First-principles data

Crystal & Symmetry & Case & Theory & Remark & Result & experiment \\
\hline
fcc aluminium & - & - & RPBE & - & DOS within ~0.2 eV of E$_{F}$ 0.382 states/eV per atom; Fermi velocity averaged over the Fermi surface 14.81 10⁵ m/s & - \\
Mo$_{2}$TaWN$_{2}$ & P4mm & - & r2SCAN & - & DOS within ~0.2 eV of E$_{F}$ 0.350 states/eV per atom & - \\
elemental silver & Fm$\bar{3}$m & - & LDA (VWN) & - & DOS within ~0.2 eV of E$_{F}$ 0.264 states/eV per atom; Fermi velocity averaged over the Fermi surface 14.19 10⁵ m/s & - \\
Pt & Fm-3m & -3% biaxial strain in the (001) plane & LDA & - & DOS within ~0.2 eV of E$_{F}$ 1.715 states/eV per atom; Fermi velocity averaged over the Fermi surface 4.350 10⁵ m/s; Drude plasma energy ħω_p averaged over directions 9.104 eV; free-carrier plasma energy in the ab plane 9.203 eV; unscreened plasma frequency along c 8.903 eV; orientationally averaged ρλ figure of merit 3.497 10⁻¹⁶ Ω m² & unstrained Pt (Fm-3m): plasma energy = 5.15 eV (Drude fit by eye to infrared optical constants), plasma energy = 5.1 eV \\
cubic rhenium(VI) oxide & - & - & PBE & doubtful & DOS within ~0.2 eV of E$_{F}$ 0.216 states/eV per atom & - \\
hcp metallic lithium & P6$_{3}$/mmc & - & revPBE+D3(BJ) & - & DOS within ~0.2 eV of E$_{F}$ 0.463 states/eV per atom; Fermi velocity averaged over the Fermi surface 7.646 10⁵ m/s; Drude plasma energy ħω_p averaged over directions 6.853 eV; free-carrier plasma energy in the ab plane 6.861 eV; unscreened plasma frequency along c 6.837 eV; orientationally averaged ρλ figure of merit 8.764 10⁻¹⁶ Ω m² & Li (Im-3m): plasma energy = 6.4 eV (Drude fit to optical data), plasma energy = 6.4 eV (by fitting optical data) \\
CoAl$_{4}$ & I4/m & - & PBE+SOC & - & DOS within ~0.2 eV of E$_{F}$ 0.465 states/eV per atom & - \\
Ni$_{3}$Cu$_{3}$Sn$_{2}$ & P$\bar{6}$m2 & - & PBEsol & - & DOS within ~0.2 eV of E$_{F}$ 0.544 states/eV per atom; polycrystalline shear modulus in the Voigt-Reuss-Hill approximation 57.58 GPa; E$_{Hill}$ 154.3 GPa; stiffness matrix element C11 224.8 GPa; stiffness matrix element C12 123.8 GPa; stiffness matrix element C13 120.2 GPa & - \\
BaAlSi & P$\bar{6}$m2 & cell parameters taken from BaAlGe & RPBE & - & DOS within ~0.2 eV of E$_{F}$ 0.544 states/eV per atom; Fermi velocity averaged over the Fermi surface 4.308 10⁵ m/s & - \\
LiCu$_{2}$Ge & Fm$\bar{3}$m & - & WC & - & DOS within ~0.2 eV of E$_{F}$ 0.231 states/eV per atom; Fermi velocity averaged over the Fermi surface 10.82 10⁵ m/s & - \\
Tc & Fm-3m & - & PBEsol & - & DOS within ~0.2 eV of E$_{F}$ 1.081 states/eV per atom; Fermi velocity averaged over the Fermi surface 6.963 10⁵ m/s; polycrystalline shear modulus in the Voigt-Reuss-Hill approximation 147.0 GPa; E$_{Hill}$ 383.1 GPa; stiffness matrix element C11 471.5 GPa; stiffness matrix element C12 250.4 GPa & Tc (hcp, P63/mmc): shear modulus = 123 GPa (polycrystal, 298 K), Young's modulus = 322 GPa (polycrystal, 298 K) \\
InAuPdGe & P3m1 & - & LDA & - & DOS within ~0.2 eV of E$_{F}$ 0.411 states/eV per atom; Fermi velocity averaged over the Fermi surface 8.219 10⁵ m/s & - \\
antiperovskite CdCNi$_{3}$ & Pm$\bar{3}$m & - & PBEsol & - & DOS within ~0.2 eV of E$_{F}$ 0.816 states/eV per atom; Drude plasma energy ħω_p averaged over directions 3.444 eV; orientationally averaged ρλ figure of merit 11.62 10⁻¹⁶ Ω m² & - \\
HfNbC$_{2}$ & P4/mmm & - & PBEsol & - & DOS within ~0.2 eV of E$_{F}$ 0.297 states/eV per atom; Fermi velocity averaged over the Fermi surface 7.020 10⁵ m/s; polycrystalline shear modulus in the Voigt-Reuss-Hill approximation 212.3 GPa; E$_{Hill}$ 510.1 GPa; stiffness matrix element C11 549.0 GPa; stiffness matrix element C12 186.4 GPa & - \\
TiSe2 & - & sheet, two layers, turned 180°, Se over a deeper Se & rev-vdW-DF2 & - & DOS within ~0.2 eV of E$_{F}$ 0.326 states/eV per atom & - \\
Li$_{2}$CuSb & P6$_{3}$/mmc & - & optB88-vdW & - & DOS within ~0.2 eV of E$_{F}$ 0.070 states/eV per atom & - \\
Ni3Sn-type ZrNi$_{3}$ & - & - & PW91 & - & DOS within ~0.2 eV of E$_{F}$ 0.293 states/eV per atom & - \\
ZrMoPBr & Pmm2 & - & PBE & - & DOS within ~0.2 eV of E$_{F}$ 0.379 states/eV per atom; Fermi velocity averaged over the Fermi surface 4.183 10⁵ m/s & - \\
ZnPt & P$\bar{6}$m2 & cell parameters taken from LiPt & BLYP & - & DOS within ~0.2 eV of E$_{F}$ 0.520 states/eV per atom; Fermi velocity averaged over the Fermi surface 6.867 10⁵ m/s; Drude plasma energy ħω_p averaged over directions 7.612 eV; free-carrier plasma energy in the ab plane 6.971 eV; unscreened plasma frequency along c 8.756 eV; orientationally averaged ρλ figure of merit 7.583 10⁻¹⁶ Ω m² & - \\
RuIrAgCu & P3m1 & - & PBE & - & DOS within ~0.2 eV of E$_{F}$ 0.748 states/eV per atom; Fermi velocity averaged over the Fermi surface 4.736 10⁵ m/s & - \\
Ni3Zn4 & C2/m & - & PBEsol & - & DOS within ~0.2 eV of E$_{F}$ 0.522 states/eV per atom & - \\
Li$_{3}$Ga$_{2}$ & R$\bar{3}$m & - & RPBE & - & DOS within ~0.2 eV of E$_{F}$ 0.199 states/eV per atom & - \\
rock-salt niobium(IV) carbide & Fm$\bar{3}$m & +1.5% strain along the [001] axis, no transverse cell relaxation & PBEsol & - & DOS within ~0.2 eV of E$_{F}$ 0.368 states/eV per atom; Fermi velocity averaged over the Fermi surface 8.071 10⁵ m/s; Drude plasma energy ħω_p averaged over directions 7.490 eV; free-carrier plasma energy in the ab plane 7.527 eV; unscreened plasma frequency along c 7.415 eV; orientationally averaged ρλ figure of merit 7.150 10⁻¹⁶ Ω m² & - \\
niobium(IV) selenide & - & freestanding sheet, bilayer, 180° twist, Se on top of Se & PBE & - & DOS within ~0.2 eV of E$_{F}$ 0.886 states/eV per atom & - \\
NbMo & Cmme & - & r2SCAN & - & DOS within ~0.2 eV of E$_{F}$ 0.634 states/eV per atom; Fermi velocity averaged over the Fermi surface 6.318 10⁵ m/s & - \\
IrAgNiAl$_{3}$ & P4mm & - & PBE & - & DOS within ~0.2 eV of E$_{F}$ 0.264 states/eV per atom & - \\
Hf$_{2}$Ge & I4/mcm & under an applied pressure of 9 GPa & r2SCAN+D3(BJ)-ATM & - & DOS within ~0.2 eV of E$_{F}$ 0.338 states/eV per atom; Drude plasma energy ħω_p averaged over directions 3.948 eV; free-carrier plasma energy in the ab plane 3.124 eV; unscreened plasma frequency along c 5.220 eV; orientationally averaged ρλ figure of merit 18.14 10⁻¹⁶ Ω m²; ab-plane ρ × λ 26.58 10⁻¹⁶ Ω m² & - \\
PdIn & Pm$\bar{3}$m & - & PBEsol & - & DOS within ~0.2 eV of E$_{F}$ 0.348 states/eV per atom; Fermi velocity averaged over the Fermi surface 10.30 10⁵ m/s; polycrystalline shear modulus in the Voigt-Reuss-Hill approximation 33.57 GPa; E$_{Hill}$ 93.09 GPa; Drude plasma energy ħω_p averaged over directions 7.814 eV; orientationally averaged ρλ figure of merit 8.798 10⁻¹⁶ Ω m² & - \\
Ta$_{2}$TiC$_{3}$ & P$\bar{3}$m1 & - & r2SCAN & - & DOS within ~0.2 eV of E$_{F}$ 0.306 states/eV per atom & - \\
ZrWSi$_{2}$ & P$\bar{6}$m2 & - & r2SCAN & - & DOS within ~0.2 eV of E$_{F}$ 0.745 states/eV per atom; Fermi velocity averaged over the Fermi surface 4.183 10⁵ m/s; Drude plasma energy ħω_p averaged over directions 4.772 eV; free-carrier plasma energy in the ab plane 4.753 eV; unscreened plasma frequency along c 4.811 eV; orientationally averaged ρλ figure of merit 10.61 10⁻¹⁶ Ω m² & - \\
Nb$_{2}$Si$_{2}$C$_{3}$ & I4/mmm & - & r2SCAN & - & DOS within ~0.2 eV of E$_{F}$ 0.471 states/eV per atom; polycrystalline shear modulus in the Voigt-Reuss-Hill approximation 96.62 GPa; E$_{Hill}$ 251.0 GPa; stiffness matrix element C11 327.1 GPa; stiffness matrix element C12 185.2 GPa; stiffness matrix element C13 109.0 GPa & - \\
delta-titanium dihydride & - & (001) biaxial strain, ε$_{∥}$ = +2%, ε$_{⊥}$ = 0 & AM05 & - & DOS within ~0.2 eV of E$_{F}$ 0.577 states/eV per atom; Fermi velocity averaged over the Fermi surface 1.906 10⁵ m/s; Drude plasma energy ħω_p averaged over directions 2.797 eV; free-carrier plasma energy in the ab plane 2.836 eV; unscreened plasma frequency along c 2.717 eV; orientationally averaged ρλ figure of merit 12.00 10⁻¹⁶ Ω m² & - \\